Calculations on LiHg2Cl5 [P1] with HSE06 yield a theoretical band gap E$_g$ of 3.7 eV.
Calculations on monoclinic In2 S2 Te2 Zn1 [C2, monoclinic] with HSE06 yield a theoretical band gap E$_g$ of 1.5 eV.
With r2SCAN, we obtain for TaNbO4 [Cmmm] a theoretical band gap E$_g$ of 0.0 eV.
With LAK, we obtain for rhombohedral ordered In$_{0.25}$Ga$_{0.75}$P$_{0.5}$As$_{0.5}$ [R3m, rhombohedral] a theoretical band gap E$_g$ of 1.0 eV.
Calculations on rhombohedral ordered Sc$_{0.6}$In$_{0.2}$Ga$_{0.2}$N [R3m, rhombohedral] with HSE06 yield a theoretical band gap E$_g$ of 2.2 eV.
With LAK, we obtain for α-KHF$_2$ a theoretical band gap E$_g$ of 7.8 eV.
Calculations on monoclinic Br8 In4 K3 [C2/m, monoclinic] with HSE06 yield a theoretical band gap E$_g$ of 0.9 eV.
Calculations on La2MoO6 [P21/c] with HSE06 yield a theoretical band gap E$_g$ of 3.7 eV. When La2MoO6 (I-42m) is measured, the band gap is 3.65 eV (powder, absorption edge from reflection spectrum).
Calculations on cubic Mg1 Sn1 Zn1 [F$\bar{4}$3m, cubic] with HSE06 yield a theoretical band gap E$_g$ of 0.0 eV.
Calculations on RuPtAl2 [Fm-3m] with r2SCAN yield a theoretical band gap E$_g$ of 0.0 eV.
Calculations on trigonal Mg1 Te3 Zn2 [P3m1, trigonal] (at the lattice parameters of MgCd$_2$Te$_3$) with HSE06 yield a theoretical band gap E$_g$ of 1.7 eV.
With PBEsol+D3, we obtain for monoclinic Cu2 Hg1 S1 Se1 Sn1 Te2 [Cm, monoclinic] a theoretical band gap E$_g$ of 0.0 eV.
With rSCAN, we obtain for hexagonal Al1 Cu1 La1 [P$\bar{6}$m2, hexagonal] (at the lattice parameters of LaPdAl) a theoretical band gap E$_g$ of 0.0 eV.
With vdW-DF-cx, we obtain for monoclinic Br1 Cl2 Cs4 H1 [P2/m, monoclinic] a theoretical band gap E$_g$ of 3.6 eV.
With SCAN+rVV10, we obtain for AuCd2GaS4 [I-42m] a theoretical band gap E$_g$ of 0.6 eV.
Calculations on tetragonal Co2 Ta2 Ti5 Zn1 [P4/mbm, tetragonal] with r2SCAN yield a theoretical band gap E$_g$ of 0.0 eV.